Simulation summary

compound & space group & theory & heat capacity at constant pressure at 300 K by r2SCAN [J/(mol K)] & expt. \\
\hline
Mn$_{7}$Ni$_{4}$Al$_{5}$ & P-43m & r2SCAN, quasi-harmonic to first order, at constant pressure, with the electrons' part, if any & 378 & - \\
BeGaBO4 & R3 & r2SCAN, quasi-harmonic to first order, at constant pressure, with the electrons' part, if any & 100.1 & - \\
Ag$_{4}$Zn & P2$_{1}$3 & r2SCAN, quasi-harmonic to first order, at constant pressure, with the electrons' part, if any & 129.0 & - \\
W$_{4}$Al$_{3}$B$_{4}$ & Immm & r2SCAN+rVV10, quasi-harmonic to first order, at constant pressure, with the electrons' part, if any & 213 & - \\
Ba$_{5}$Bi$_{3}$ & P6$_{3}$/mcm & r2SCAN+rVV10, quasi-harmonic to first order, at constant pressure, with the electrons' part, if any & 203.2 & - \\
MgNi$_{2}$Ge & Fm-3m & r2SCAN, quasi-harmonic to first order, at constant pressure, with the electrons' part, if any & 98.8 & - \\
Ta$_{4}$Rh$_{2}$C & Fd-3m & r2SCAN, quasi-harmonic to first order, at constant pressure, with the electrons' part, if any & 163.8 & - \\
ZrTaC$_{2}$ & R-3m & r2SCAN, quasi-harmonic to first order, at constant pressure, with the electrons' part, if any & 76.4 & - \\
Pd$_{6}$As & P4/mmm & r2SCAN, quasi-harmonic to first order, at constant pressure, with the electrons' part, if any & 174.3 & - \\
Cs2Na2B10O17 & C2/c & r2SCAN+rVV10, quasi-harmonic to first order, at constant pressure, with the electrons' part, if any & 431 & - \\
Cd$_{4}$Te$_{3}$Se & P-43m & r2SCAN+rVV10, quasi-harmonic to first order, at constant pressure, with the electrons' part, if any & 194.4 & - \\
FeSi-type RuSi & P213 & r2SCAN, quasi-harmonic to first order, at constant pressure, with the electrons' part, if any & 43.2 & - \\
ZrW$_{2}$N$_{4}$ & Cc & r2SCAN, quasi-harmonic to first order, at constant pressure, with the electrons' part, if any & 121.8 & - \\
copper(II) metavanadate (CuV2O6) & P2$_{1}$/c & r2SCAN, quasi-harmonic to first order, at constant pressure, with the electrons' part, if any & 162.9 & CuV2O6 (P-1): heat capacity = 175.1 J/(mol K) (powder, 320 K, DSC) \\
Fe$_{5}$Ga$_{3}$Ge$_{2}$ & Cmcm & r2SCAN, quasi-harmonic to first order, at constant pressure, with the electrons' part, if any & 242 & - \\
BiInTe$_{2}$ & R-3m & r2SCAN+rVV10, quasi-harmonic to first order, at constant pressure, with the electrons' part, if any & 102.0 & - \\
Ag$_{9}$Zn$_{2}$Si$_{2}$ & I-43m & r2SCAN, quasi-harmonic to first order, at constant pressure, with the electrons' part, if any & 333 & - \\
lutetium scandium oxide (LuScO3) & R-3 & r2SCAN, quasi-harmonic to first order, at constant pressure, with the electrons' part, if any & 99.5 & - \\
Lu$_{4}$Zr$_{3}$O$_{12}$ & P-1 & r2SCAN, quasi-harmonic to first order, at constant pressure, with the electrons' part, if any & 376 & - \\
2H-copper(I) aluminate (CuAlO2) & P6$_{3}$/mmc & r2SCAN, quasi-harmonic to first order, at constant pressure, with the electrons' part, if any & 71.2 & - \\
chalcopyrite copper gallium ditelluride (CuGaTe2) & - & r2SCAN, quasi-harmonic to first order, at constant pressure, with the electrons' part, if any & 97.2 & - \\
ErNi5B2 & Immm & r2SCAN, quasi-harmonic to first order, at constant pressure, with the electrons' part, if any & 177.6 & - \\
rutile chromium(IV) oxide (CrO2) & P4$_{2}$/mnm & r2SCAN, quasi-harmonic to first order, at constant pressure, with the electrons' part, if any & 54.6 & - \\
Ti$_{2}$Ge & P-62m & r2SCAN+rVV10, quasi-harmonic to first order, at constant pressure, with the electrons' part, if any & 69.6 & - \\